Computed values

## bixbyite diindium trioxide, interstitial cobalt diffusion, triply positive
HSE06 results
remark: At the highest saddle the closed shell isn't the lowest electronic state; If the spin changes on the way, to 2 unpaired electrons, the barrier in r2SCAN in the smaller cell could be as low as 1.27 eV; If the spin changes on the way, to 4 unpaired electrons, the barrier in r2SCAN could be as low as 1.04 eV; If the spin changes on the way, to 4 unpaired electrons, the barrier in HSE06 could be as low as 0.83 eV
barrier to long-range migration in three dimensions: 1.81 eV

## orthorhombic chromium monoboride, [100]–[010] shear strain: +3.6%
WC results
average DOS within approximately ±0.2 eV of the Fermi level: 0.674 states/eV per atom
Fermi velocity averaged over the Fermi surface: 3.384 10⁵ m/s

## CoCaTe2O8 in No. 65
r2SCAN+U results
compression modulus: 135 GPa

## Ba3GeO in No. 221
revTPSS results
formation energy per atom: -1.38 eV per atom

## cotunnite-type manganous fluoride in No. 62
HSEsol results
remark: not the ground state
net spin moment: 1.67 μB/atom

## SrB2O4 (strontium metaborate) in No. 60
r2SCAN results
remark: without LO-TO splitting
highest-frequency Γ mode without LO–TO splitting: 1594 1/cm

## CuZn(110) deposited on Ti-terminated aluminium diboride-structured TiB2(0001)
r2SCAN+rVV10 results
work of interfacial separation per unit area: 4.09 J/m2
work of adhesion Wad (at most 2γ_metal): 3.23 J/m2
contact angle θ: 0 °
interfacial distance: 2.14 Å

## CsCl-type MgNd
r2SCAN results
Nd 5d orbital occupancy per atom: 2.7
barycentre of the filled part of the Nd 5d band referenced to the Fermi energy: -1.08 eV

## HoBi (holmium monobismuthide) in No. 225
HSE06 results
Seebeck coefficient S (undoped, DOS scattering, 300 K): 0 μV/K
Seebeck coefficient S (undoped, DOS scattering, 600 K): -1 μV/K
Seebeck coefficient S (undoped, DOS scattering, 900 K): 0 μV/K

## ZnGeP2 (zinc germanium diphosphide) in No. 115
r2SCAN results
maximum squared thickness-shear coupling factor: 0.3 %
highest e31,f under substrate clamping: 0.15 C m⁻²
energy-harvesting figure of merit FOM_max: 0.2 GPa

## V4Si2C in No. 55
r2SCAN results
shear modulus: 125 GPa
modulus of elasticity in tension: 312 GPa
Poisson's ratio: 0.25
crystallographic density Dx: 5.28 g/cm3
K: 205 GPa
universal anisotropic index: 0.29

## Cu9Ag in No. 83
r2SCAN+D3(BJ) results
remark: doubtful: it includes the strain energy of another functional's geometry
formation energy per atom: 0.05 eV per atom

## SiSn in No. 8
PET-OMat-S (machine-learned potential) results
min. optical phonon freq. at Γ (imag. as negative): 52.59 1/cm

## FeLa2TlO6 in No. 14
r2SCAN+U results
La 5d orbital occupancy per atom: 1.2
occupied La 5d band center relative to the valence band maximum: -3.03 eV
La 4f orbital occupancy per atom: 0.2
occupied La 4f band center relative to the valence band maximum: -2.18 eV
Fe 3d orbital occupancy per atom: 5.6
occupied Fe 3d band center relative to the valence band maximum: -5.88 eV

## Al5Rh6Zr in No. 65
r2SCAN results
C11: 317 GPa
C12: 122 GPa
C13: 186 GPa
C22: 317 GPa
C23: 184 GPa
C33: 230 GPa

## KLaS2 in R-3m
r2SCAN+rVV10 results
V/N: 28.7 Å3/atom
observed: volume 28.79 Å³/atom (300 K, diffraction)

## Mo2MgCaO8 in No. 119
r2SCAN shifted to the HSE06 gap results
refractive index at 589 nm (E ⊥ c): 1.98
refractive index nc at 589 nm: 2.08

## Y2Te2S in No. 72, at 300 kelvin
r2SCAN+rVV10 results
frequency at 50% cumulative lattice thermal conductivity: 56 1/cm
frequency at 90% cumulative lattice thermal conductivity: 194 1/cm

## Zn2Zr4S in No. 12
r2SCAN results
real part ε1 of the complex permittivity for 633 nm light: -0.39
ε2 at 633 nm: 17

## (C4H4N2)(As4O6)2 in No. 12
HSE06+D3 results
V/N: 15.3 Å3/atom

## HgAgAsO4 in No. 82
HSE06 results
remark: doubtful: two programs disagree under PBEsol
lattice parameter c: 9.890 Å

## Ni (nickel) in No. 194, (10-11)-oriented surface, terminated by a half layer of Ni over Ni and Ni
r2SCAN results
out-of-plane displacement of outer nickel atoms (positive away from the slab centre): -0.15 Å

## Ca3ZnIn3Ge2 in P-62m
r2SCAN results
Ge 4s orbital occupancy per atom: 1.5
barycentre of the filled part of the Ge 4s band referenced to the Fermi energy: -8.49 eV
Ge 4p orbital occupancy per atom: 3.5
barycentre of the filled part of the Ge 4p band referenced to the Fermi energy: -2.42 eV

## In2MgSeS3 in No. 1, +2.4% strain applied along the [100] axis
r2SCAN results
distance from S to its farthest first-shell neighbor: 2.489 Å
mean ε_trans: -0.850 %